CaCo4O8 (R-3m)
functional: PW91
computed E_g: 0.00 eV

rhombohedral NiIr (R3̄m)
functional: DFT (LDA)
computed E_g: 0.00 eV

trigonal Rh₂UO₆ (P3̄1m)
functional: hybrid DFT (HSE06)
computed E_g: 1.63 eV

rhombohedral Al (R3̄m)
functional: DFT (PBEsol)
computed E_g: 0.00 eV
experiment: Al (Fm-3m): band gap = 0 eV (a metal, no gap)

monoclinic Sr₄Ca₃Nb₈O₂₄ (Pm)
functional: DFT (r2SCAN)
computed E_g: 0.00 eV

InAlN2 (R-3m)
functional: PBE0@PBE
computed E_g: 3.67 eV
experiment: Al0.5In0.5N (alloy, wurtzite, P63mc): optical gap = 2.56 eV (film, sputtered on sapphire, degenerate n-type 10^20-10^21 cm-3, Burstein-Moss shifted)

tetragonal Tl₁₁InI₈ (P4)
functional: DFT (PBE)
computed E_g: 0.00 eV

trigonal AgAlS₂ (P3m1), +1.5% [0001] uniaxial strain, lateral dimensions fixed
functional: GW (G0W0@PBE)
computed E_g: 2.66 eV
experiment: unstrained AgAlS2 (I-42d): band gap = 3.13 eV (single crystal, room-temperature gap)